Simulation summary

Crystal, Space group, Theory, Remark, Result, measured
FeGeH6O6, #1, HSE06+D3, D3 may have made this false, μ_spin(Fe) 3.51 μB, -
Tb3Fe5O12, Ia-3d, PBE+U, 4f moments left out, μ_spin(Fe) 3.88 μB, -
spinel FeO4V2, -, HSE06+D3, D3 may have made this false, μ_spin(Fe) 3.35 μB; μ_spin(V) 1.55 μB, "ordered moment = 0.85 μB (spinel, for V)"
inverse spinel ferrous orthotitanate, #74, HSE06+D3, D3 may have made this false, μ_spin(Fe) 3.43 μB, "Fe2TiO4 (phase not stated): ordered moment = 4.2 μB (for Fe, 4.2 K)"